r2SCAN meta-GGA predicts that orthorhombic Ni₅As in Cmmm, No. 65 has a ΔH_f of -0.07 eV/atom.

DFT (PBEsol) gives Ga3AlP2As2 in R3m a ΔH_f of -0.38 eV/atom.

r2SCAN+rVV10 gives CsPaSe3 in Pm-3m a ΔH_f of -1.64 eV/atom.

r2SCAN meta-GGA predicts that monoclinic Co₃Ir₂ in C2/m, No. 12 has a ΔH_f of 0.07 eV/atom.

r2SCAN meta-GGA predicts that orthorhombic LiBa₂UO₄N in Cmme, No. 67 has a ΔH_f of -2.69 eV/atom.

r2SCAN+rVV10 predicts that defect chalcopyrite ZnGa2Te4 in I-4 has a ΔH_f of -0.45 eV/atom.

r2SCAN meta-GGA gives SrMgPdGa2 in Imm2 a ΔH_f of -0.57 eV/atom.

vdW-DF3-opt1 gives CsRbY2Se4 in P-6m2 a ΔH_f of -1.83 eV/atom.

r2SCAN meta-GGA predicts that monoclinic Ba₄Sr₄Ca₃ in C2/m, No. 12 has a ΔH_f of 0.00 eV/atom.

HSE06+D3 predicts that chalcopyrite CuAlTe₂ has a ΔH_f of -0.41 eV/atom.

HSE06 hybrid DFT gives calcite-type VBO₃ in R3̄c, No. 167 a ΔH_f of -2.68 eV/atom.

r2SCAN meta-GGA predicts that monoclinic RbNaAgH₃ in P2₁/m, No. 11 has a ΔH_f of -0.12 eV/atom.

HSE06 hybrid DFT gives tetragonal AgCu in P4/nmm, No. 129 (remark: doubtful: it includes the strain energy of another functional's geometry) a ΔH_f of 0.05 eV/atom.

r2SCAN+rVV10 predicts that hexagonal K₄Na₂BiSb in P6̄m2, No. 187 has a ΔH_f of -0.55 eV/atom.

r2SCAN meta-GGA predicts that B2 ZrCo in Pm-3m has a ΔH_f of -0.32 eV/atom. In experiments on ZrCo (Pm-3m), the formation enthalpy is -71.6 kJ/mol (298 K, direct synthesis calorimetry).

r2SCAN meta-GGA gives hexagonal Zr₄GeC₂P in P6̄m2, No. 187 a ΔH_f of -1.11 eV/atom.